Calculated properties

r²SCAN+rVV10 run on La4As2PSe [P2/m, #10] finished: La 5d PDOS per atom integrated over occupied states = 1.9, La 4f PDOS per atom integrated over occupied states = 0.2, barycentre of the filled part of the La 4f band referenced to the Fermi energy = -2.17 eV, As 4s PDOS per atom integrated over occupied states = 1.5, barycentre of the filled part of the As 4s band referenced to the Fermi energy = -10.35 eV, As 4p PDOS per atom integrated over occupied states = 3.8
DFT (r2SCAN) run on SrCaMg4Pt2 [Amm2] finished: C_abs/V of a small sphere in water (400–700 nm) = 31 μm²/μm³, C_abs/V of a small sphere in water (700–1350 nm) = 5.3 μm²/μm³
DFT (r2SCAN) run on HfZn2 [P63/mmc, #194] finished: EFG tensor eigenvalue Vzz for Hf = -27.3 ×10²¹ V/m², η of the EFG at Hf = 0.00, unsigned quadrupole coupling constant (QCC) of Hf = 2225 MHz, highest nuclear quadrupole resonance frequency of hafnium = 477 MHz, EFG tensor eigenvalue Vzz for Zn = 3.67 ×10²¹ V/m², η of the EFG at Zn = 0.00
MACE-MPA-0 (machine-learned potential) run on TaCo5Al4 [P4/mmm] finished: formation energy = -0.52 eV/atom
r²SCAN+rVV10 run on orthorhombic LaFeO3 [Pnma] finished: spin magnetic moment of Fe = 3.79 Bohr magnetons [lab value: ordered moment = 4.6 μB (orthorhombic perovskite, for Fe)]
DFT (r2SCAN) run on Nb4Al2C [Fd-3m, #227] finished: bare intraband plasma frequency ħω_p = 2.28 eV, lowest bulk plasmon energy = 18.88 eV, plasmonic quality factor −ε1/ε2 at 633 nm = 0.04, solar absorptance at zero transmittance = 41 %, visible transmittance T_vis at a film thickness of 10 nm = 21 %, mean imaginary part of the interband dielectric function from 800 to 2500 nm = 50
DFT (r2SCAN) run on Ti6Si2B [P-62m, #189], (20-21)-oriented surface finished: surface energy σ = 2.43 J/m²
rVV10 run on Mg3Al2Si3O12 [Ia-3d, #230] finished: formation energy = -3.01 eV/atom [lab value: formation enthalpy = -6286.5 kJ/mol (pyrope, 298 K)]
r²SCAN0+SOC run on MgBi2O4 [C2/m, #12], at 1.5 GPa finished: calculated electronic band gap = 3.86 eV
DFT-PBEsol run on In4NAs3 [P3m1, #156], using the In4NP3 cell parameters finished: min. optical phonon freq. at Γ (imag. as negative) = 16.17 cm^-1
r²SCAN+U run on K4Cu3F10 [I4/mmm, #139] finished: hull distance = 21 meV/atom, ρ_calc = 3.75 g/cc
DFT (r2SCAN) run on Ba2Pt4In3Bi [P-4m2, #115] finished: density of states at the Fermi level with spin-orbit coupling = 0.40 per eV per atom
r²SCAN+rVV10 with HSE06 band edges run on R-3m NaHoS2(10-14) on P-3m1 MgI2(01-11) (remark: 4f levels left out) finished: Ev(NaHoS2) - Ev(MgI2) = -0.167 eV, Ec(NaHoS2) - Ec(MgI2) = -1.19 eV
DFT (r2SCAN) run on Y4CuTe [Pnma] finished: saturation magnetic polarisation Js = 0.13 T, spin polarization ratio at the Fermi level = 1 %
r²SCAN+rVV10 run on Na2Mg(SO3)2·2H2O [P-1, #2] finished: EFG tensor eigenvalue Vzz for Na = -1.16 ×10²¹ V/m², η of the EFG at Na = 0.48, unsigned quadrupole coupling constant (QCC) of Na = 2.91 MHz, highest nuclear quadrupole resonance frequency of sodium = 1.51 MHz, EFG tensor eigenvalue Vzz for Mg = 0.29 ×10²¹ V/m², η of the EFG at Mg = 0.82
DFT (r2SCAN) run on SrPt3Ag2 [P6/mmm, #191] finished: mean imaginary part of the interband dielectric function from 800 to 2500 nm = 25